In experiments on Mn2P (P-62m), the Sommerfeld coefficient is 23.7 mJ/(mol K²) (by adiabatic calorimetry). In experiments on Mn2P (phase not stated), the density is 6.32 g/cm³ (hexagonal). We ran r2SCAN meta-GGA on Mn₂P (P4/nmm, #129) and found that its formation energy relative to the convex hull is 0.0 meV atom⁻¹, its crystal binding energy relative to isolated atoms is 3.84 eV per atom, its total DOS at the Fermi energy is 0.45 per eV per atom, its band-structure Sommerfeld coefficient γ_band is 3.18 mJ/(mol K²) and its volumetric mass density is 6.12 g/cm^3.
When Pt₈Cu₂Ga (C2/m, #12) is calculated with r2SCAN meta-GGA, the formation energy relative to the convex hull is 53 meV atom⁻¹, the crystal binding energy relative to isolated atoms is 5.31 eV per atom, the total DOS at the Fermi energy is 0.68 per eV per atom, the band-structure Sommerfeld coefficient γ_band is 17.7 mJ/(mol K²), the volumetric mass density is 18.21 g/cm^3 and the formation enthalpy with spin-orbit coupling is -0.200 eV per atom.
We ran r2SCAN meta-GGA on TiTa₄Nb (P3̄m1, #164) and found that its formation energy relative to the convex hull is 40 meV atom⁻¹, its crystal binding energy relative to isolated atoms is 7.12 eV per atom, its total DOS at the Fermi energy is 1.35 per eV per atom, its band-structure Sommerfeld coefficient γ_band is 19.14 mJ/(mol K²), its volumetric mass density is 13.38 g/cm^3 and its formation enthalpy with spin-orbit coupling is 0.029 eV per atom.
In experiments on FeAl3 (C2/m), the density is 3.896 g/cm³. We ran r2SCAN meta-GGA on FeAl₃ (Cmcm, #63) and found that its formation energy relative to the convex hull is 58 meV atom⁻¹, its crystal binding energy relative to isolated atoms is 4.03 eV per atom, its total DOS at the Fermi energy is 0.23 per eV per atom, its band-structure Sommerfeld coefficient γ_band is 2.16 mJ/(mol K²) and its volumetric mass density is 4.04 g/cm^3.
When YAlSn (Cmcm) is calculated with r2SCAN meta-GGA, the formation energy relative to the convex hull is 53 meV atom⁻¹, the crystal binding energy relative to isolated atoms is 4.22 eV per atom, the total DOS at the Fermi energy is 0.32 per eV per atom, the band-structure Sommerfeld coefficient γ_band is 2.28 mJ/(mol K²), the volumetric mass density is 5.50 g/cm^3 and the formation enthalpy with spin-orbit coupling is -0.560 eV per atom.
When TaPd₈ (I4/mmm, #139) is calculated with r2SCAN meta-GGA, the formation energy relative to the convex hull is 0.0 meV atom⁻¹, the crystal binding energy relative to isolated atoms is 4.86 eV per atom, the total DOS at the Fermi energy is 0.62 per eV per atom, the band-structure Sommerfeld coefficient γ_band is 13.23 mJ/(mol K²), the volumetric mass density is 12.67 g/cm^3 and the formation enthalpy with spin-orbit coupling is -0.327 eV per atom.
When Li₃La₂AlSn₄ (P4̄m2, #115) is calculated with r2SCAN meta-GGA, the formation energy relative to the convex hull is 0.0 meV atom⁻¹, the crystal binding energy relative to isolated atoms is 3.58 eV per atom, the total DOS at the Fermi energy is 0.09 per eV per atom, the band-structure Sommerfeld coefficient γ_band is 2.1 mJ/(mol K²), the volumetric mass density is 5.69 g/cm^3 and the formation enthalpy with spin-orbit coupling is -0.655 eV per atom.
When Ti₂TaAl (Cmcm, #63) is calculated with r2SCAN meta-GGA, the formation energy relative to the convex hull is 11 meV atom⁻¹, the crystal binding energy relative to isolated atoms is 5.50 eV per atom, the total DOS at the Fermi energy is 0.63 per eV per atom, the band-structure Sommerfeld coefficient γ_band is 5.96 mJ/(mol K²), the volumetric mass density is 7.55 g/cm^3 and the formation enthalpy with spin-orbit coupling is -0.270 eV per atom.
When BaRuInP (P4/nmm, #129) is calculated with r²SCAN+rVV10, the formation energy relative to the convex hull is 116 meV atom⁻¹, the crystal binding energy relative to isolated atoms is 4.58 eV per atom, the total DOS at the Fermi energy is 0.26 per eV per atom, the band-structure Sommerfeld coefficient γ_band is 2.48 mJ/(mol K²) and the volumetric mass density is 6.30 g/cm^3.
We ran r2SCAN meta-GGA on Ho₂RuB₆ (Pbam, #55) and found that its formation energy relative to the convex hull is 0.0 meV atom⁻¹, its total DOS at the Fermi energy is 0.08 per eV per atom, its band-structure Sommerfeld coefficient γ_band is 1.80 mJ/(mol K²) and its volumetric mass density is 8.68 g/cm^3.
When Ca₂AgZn₃ (Fmmm, #69) is calculated with r2SCAN meta-GGA, the formation energy relative to the convex hull is 28 meV atom⁻¹, the crystal binding energy relative to isolated atoms is 2.19 eV per atom, the total DOS at the Fermi energy is 0.45 per eV per atom, the band-structure Sommerfeld coefficient γ_band is 6.42 mJ/(mol K²) and the volumetric mass density is 4.81 g/cm^3.
We ran r2SCAN meta-GGA on Sc₅ZrPt₆ (Immm, #71) and found that its formation energy relative to the convex hull is 52 meV atom⁻¹, its crystal binding energy relative to isolated atoms is 6.24 eV per atom, its total DOS at the Fermi energy is 0.67 per eV per atom, its band-structure Sommerfeld coefficient γ_band is 19.1 mJ/(mol K²), its volumetric mass density is 11.46 g/cm^3 and its formation enthalpy with spin-orbit coupling is -1.225 eV per atom.
When ScNbCoRu (F-43m) is calculated with r2SCAN meta-GGA, the formation energy relative to the convex hull is 42 meV atom⁻¹, the crystal binding energy relative to isolated atoms is 5.74 eV per atom, the total DOS at the Fermi energy is 0.38 per eV per atom, the band-structure Sommerfeld coefficient γ_band is 3.56 mJ/(mol K²) and the volumetric mass density is 7.96 g/cm^3.
When AmSe₂I₂ (P1̄, #2) is calculated with r²SCAN+rVV10, the formation energy relative to the convex hull is 66 meV atom⁻¹, the crystal binding energy relative to isolated atoms is 3.16 eV per atom, the total DOS at the Fermi energy is 0.30 per eV per atom, the band-structure Sommerfeld coefficient γ_band is 3.60 mJ/(mol K²), the volumetric mass density is 6.21 g/cm^3 and the formation enthalpy with spin-orbit coupling is -0.995 eV per atom.
When Ca₂IrCdN (P4/mmm, #123) is calculated with r2SCAN meta-GGA, the formation energy relative to the convex hull is 5 meV atom⁻¹, the crystal binding energy relative to isolated atoms is 4.08 eV per atom, the total DOS at the Fermi energy is 0.25 per eV per atom, the band-structure Sommerfeld coefficient γ_band is 2.90 mJ/(mol K²), the volumetric mass density is 6.76 g/cm^3 and the formation enthalpy with spin-orbit coupling is -0.650 eV per atom.
We ran r2SCAN meta-GGA on Ta2Ru6B (Fm-3m) and found that its formation energy relative to the convex hull is 13 meV atom⁻¹, its crystal binding energy relative to isolated atoms is 7.02 eV per atom, its total DOS at the Fermi energy is 0.63 per eV per atom, its band-structure Sommerfeld coefficient γ_band is 13.32 mJ/(mol K²), its volumetric mass density is 13.2 g/cm^3 and its formation enthalpy with spin-orbit coupling is -0.371 eV per atom.
When Ca₂Ir₄Ge₃As (P4̄m2, #115) is calculated with r2SCAN meta-GGA, the formation energy relative to the convex hull is 49 meV atom⁻¹, the crystal binding energy relative to isolated atoms is 5.40 eV per atom, the total DOS at the Fermi energy is 0.41 per eV per atom, the band-structure Sommerfeld coefficient γ_band is 9.7 mJ/(mol K²), the volumetric mass density is 10.52 g/cm^3 and the formation enthalpy with spin-orbit coupling is -0.669 eV per atom.
When TaPt₆In (P4/mmm, #123) is calculated with r2SCAN meta-GGA, the formation energy relative to the convex hull is 0.0 meV atom⁻¹, the crystal binding energy relative to isolated atoms is 6.21 eV per atom, the total DOS at the Fermi energy is 0.14 per eV per atom, the band-structure Sommerfeld coefficient γ_band is 2.64 mJ/(mol K²), the volumetric mass density is 19.13 g/cm^3 and the formation enthalpy with spin-orbit coupling is -0.630 eV per atom.
When Li₂NiAl₈ (P4/mmm, #123) is calculated with r2SCAN meta-GGA, the formation energy relative to the convex hull is 10 meV atom⁻¹, the crystal binding energy relative to isolated atoms is 3.54 eV per atom, the total DOS at the Fermi energy is 0.27 per eV per atom, the band-structure Sommerfeld coefficient γ_band is 7.0 mJ/(mol K²) and the volumetric mass density is 2.78 g/cm^3.
We ran r2SCAN meta-GGA on Sc₆As₃TeSe₂ (C2/m, #12) and found that its formation energy relative to the convex hull is 30 meV atom⁻¹, its crystal binding energy relative to isolated atoms is 5.01 eV per atom, its total DOS at the Fermi energy is 0.43 per eV per atom, its band-structure Sommerfeld coefficient γ_band is 12.2 mJ/(mol K²), its volumetric mass density is 5.06 g/cm^3 and its formation enthalpy with spin-orbit coupling is -1.662 eV per atom.
As measured, IrGe (Pnma) has a Sommerfeld coefficient of 3.52 mJ/(mol K²) (below 6 K, from the heat capacity, on a polycrystal) and a formation enthalpy of -66.21 kJ/mol (direct synthesis calorimetry). When IrGe (P6₃/mmc, #194) is calculated with r2SCAN meta-GGA, the formation energy relative to the convex hull is 59 meV atom⁻¹, the crystal binding energy relative to isolated atoms is 5.78 eV per atom, the total DOS at the Fermi energy is 0.34 per eV per atom, the band-structure Sommerfeld coefficient γ_band is 1.60 mJ/(mol K²), the volumetric mass density is 13.6 g/cm^3 and the formation enthalpy with spin-orbit coupling is -0.250 eV per atom.
We ran r2SCAN meta-GGA on Sr₂Pd₅Si₄ (Cmce, #64) and found that its formation energy relative to the convex hull is 0.0 meV atom⁻¹, its crystal binding energy relative to isolated atoms is 4.67 eV per atom, its total DOS at the Fermi energy is 0.37 per eV per atom, its band-structure Sommerfeld coefficient γ_band is 9.7 mJ/(mol K²) and its volumetric mass density is 6.55 g/cm^3.
When Ti₂MnAl (P4/mmm, #123) is calculated with r2SCAN meta-GGA, the formation energy relative to the convex hull is 51 meV atom⁻¹, the crystal binding energy relative to isolated atoms is 4.36 eV per atom, the total DOS at the Fermi energy is 0.32 per eV per atom, the band-structure Sommerfeld coefficient γ_band is 2.96 mJ/(mol K²) and the volumetric mass density is 5.10 g/cm^3.
We ran r2SCAN meta-GGA on Ti₃Co₄Cu (R3̄m, #166) and found that its formation energy relative to the convex hull is 29 meV atom⁻¹, its crystal binding energy relative to isolated atoms is 4.88 eV per atom, its total DOS at the Fermi energy is 0.43 per eV per atom, its band-structure Sommerfeld coefficient γ_band is 8.08 mJ/(mol K²) and its volumetric mass density is 7.35 g/cm^3.
When CuTeSe (P2₁3, #198) is calculated with r2SCAN meta-GGA, the formation energy relative to the convex hull is 74 meV atom⁻¹, the crystal binding energy relative to isolated atoms is 2.96 eV per atom, the total DOS at the Fermi energy is 0.66 per eV per atom, the band-structure Sommerfeld coefficient γ_band is 4.68 mJ/(mol K²), the volumetric mass density is 6.87 g/cm^3 and the formation enthalpy with spin-orbit coupling is -0.062 eV per atom.
We ran r2SCAN meta-GGA on Sc₅Fe₂Au (I4/mcm, #140) and found that its formation energy relative to the convex hull is 89 meV atom⁻¹, its crystal binding energy relative to isolated atoms is 4.35 eV per atom, its total DOS at the Fermi energy is 0.69 per eV per atom, its band-structure Sommerfeld coefficient γ_band is 12.96 mJ/(mol K²), its volumetric mass density is 5.58 g/cm^3 and its formation enthalpy with spin-orbit coupling is -0.257 eV per atom.
When NbCuGa (I4/mmm, #139) is calculated with r2SCAN meta-GGA, the formation energy relative to the convex hull is 65 meV atom⁻¹, the crystal binding energy relative to isolated atoms is 4.65 eV per atom, the total DOS at the Fermi energy is 0.41 per eV per atom, the band-structure Sommerfeld coefficient γ_band is 2.88 mJ/(mol K²) and the volumetric mass density is 8.45 g/cm^3.
When Y₂Sn₃ (P1̄, #2) is calculated with r2SCAN meta-GGA, the formation energy relative to the convex hull is 34 meV atom⁻¹, the crystal binding energy relative to isolated atoms is 4.30 eV per atom, the total DOS at the Fermi energy is 0.47 per eV per atom, the band-structure Sommerfeld coefficient γ_band is 5.55 mJ/(mol K²), the volumetric mass density is 6.68 g/cm^3 and the formation enthalpy with spin-orbit coupling is -0.692 eV per atom.
We ran r²SCAN+rVV10 on RbAg₂IrBr₈ (P1̄, #2) and found that its formation energy relative to the convex hull is 47 meV atom⁻¹, its crystal binding energy relative to isolated atoms is 2.81 eV per atom, its total DOS at the Fermi energy is 0.64 per eV per atom, its band-structure Sommerfeld coefficient γ_band is 18.0 mJ/(mol K²), its volumetric mass density is 5.45 g/cm^3 and its formation enthalpy with spin-orbit coupling is -0.601 eV per atom.
When Ca₂Sn₂Bi₃ (C2/m, #12) is calculated with r²SCAN+rVV10, the formation energy relative to the convex hull is 77 meV atom⁻¹, the crystal binding energy relative to isolated atoms is 3.18 eV per atom, the total DOS at the Fermi energy is 0.24 per eV per atom, the band-structure Sommerfeld coefficient γ_band is 3.99 mJ/(mol K²), the volumetric mass density is 6.94 g/cm^3 and the formation enthalpy with spin-orbit coupling is -0.457 eV per atom.
We ran r²SCAN+rVV10 on Ba₇Al₄Bi₉ (Pmmn, #59) and found that its formation energy relative to the convex hull is 0.0 meV atom⁻¹, its crystal binding energy relative to isolated atoms is 3.51 eV per atom, its total DOS at the Fermi energy is 0.03 per eV per atom, its band-structure Sommerfeld coefficient γ_band is 1.4 mJ/(mol K²), its volumetric mass density is 6.59 g/cm^3 and its formation enthalpy with spin-orbit coupling is -0.811 eV per atom.
We ran r2SCAN meta-GGA on CaIrPtGe2 (I-4m2) and found that its formation energy relative to the convex hull is 65 meV atom⁻¹, its crystal binding energy relative to isolated atoms is 5.26 eV per atom, its total DOS at the Fermi energy is 0.34 per eV per atom, its band-structure Sommerfeld coefficient γ_band is 4.05 mJ/(mol K²), its volumetric mass density is 10.52 g/cm^3 and its formation enthalpy with spin-orbit coupling is -0.714 eV per atom.